Cr(NH3)4ICl2 [C2/m] was studied in r2SCAN+U+rVV10, where its energy separation to the next valence band of the same spin equals 0.00 eV.
Within DFT-r2SCAN, BaCoSi2 [R-3m] is found to have an ε″ (interband, 0.5 eV) of 35, an ε″ (interband, 0.75 eV) of 44, an ε″ (interband, 1 eV) of 22, an ε″ (interband, 1.25 eV) of 18, an ε″ (interband, 1.5 eV) of 18 and an ε″ (interband, 2 eV) of 8.2.
Within strained cells' levels (r2SCAN, without spin-orbit coupling), Y3AlS6 [Cmc21] is found to have a CBM deformation potential E_def of 2.8 eV.
Li2Se [Pn-3m] was studied in DFT-HSE06, where its conduction-band effective mass equals 0.36 m0.
Within DFT-PBEsol, YIr [P63/mmc] is found to have an average volume per atom of 22 Å3/atom. Experiment gives YIr (Pm-3m) a volume of 19.65 Å³/atom (diffraction).
Within r2SCAN+rVV10, C6H8N6 [C2/c] is found to have a calculated smallest direct band-gap energy Eg,dir of 3.87 eV.
Within r2SCAN+U, KNaMnO2 [Cccm] (at 300 K) is found to have a phonon frequency at which cumulative κ_lat reaches 50% of the total of 62 cm⁻¹ and a phonon frequency at which cumulative κ_lat reaches 90% of the total of 248 cm⁻¹.
Within BEEF-vdW, Fe3CuO [Pm-3m] is found to have a magnetization M of 1.4 μ_B/atom.
Within r2SCAN+rVV10, Hf2TiS4Se2 [Cm] (remark: doubtful) is found to have a conduction-band effective mass of 0.68 m0.
Within DFT-r2SCAN, Cs2U3OsO12 [R-3m] is found to have a density of states at the Fermi level of 0.51 per eV per atom.
Within DFT-r2SCAN, Rb2Sn(IO3)6 [R-3] (at 300 K) is found to have a lattice thermal conductivity along the a axis of 1.2 W m-1 K-1, a κL,b of 1.2 W m-1 K-1 and a c-axis lattice thermal conductivity of 1.3 W m-1 K-1.
Within rVV10, Cu2VS4 [P-42m] (+1.6% equibiaxial strain in (001)) is found to have a lowest zone-center optical phonon frequency (negative if imaginary) of 76.26 cm⁻¹.
Within DFT-r2SCAN, Sr2ZnAsN [P21/m] is found to have an elastic stiffness constant C44 of 34.6 GPa, an elastic stiffness constant C55 of 30.8 GPa, an elastic stiffness constant C66 of 36.4 GPa, an elastic stiffness constant C15 of 4.5 GPa, an elastic stiffness constant C25 of 1.6 GPa and an elastic stiffness constant C35 of 7.3 GPa.
SrBeSbH [P3m1] was studied in DFT-PBEsol, where its lowest zone-center optical phonon frequency (negative if imaginary) equals 125.5 cm⁻¹, its relative permittivity εr (electronic contribution, averaged over directions) equals 9.953, its orientationally averaged refractive index in the long-wavelength limit equals 3.155 and its birefringence Δn (ne − no) equals -0.319.
Co2MnGe [Fm-3m] was studied in DFT-r2SCAN, where its density of states at the Fermi level equals 0.31 per eV per atom.
Within PET-OMat-S (machine-learned potential), WC-type TaC is found to have a formation energy per atom of -0.2 eV per atom. Experiment gives TaC (Fm-3m) a formation enthalpy of -146.5 kJ/mol (298 K).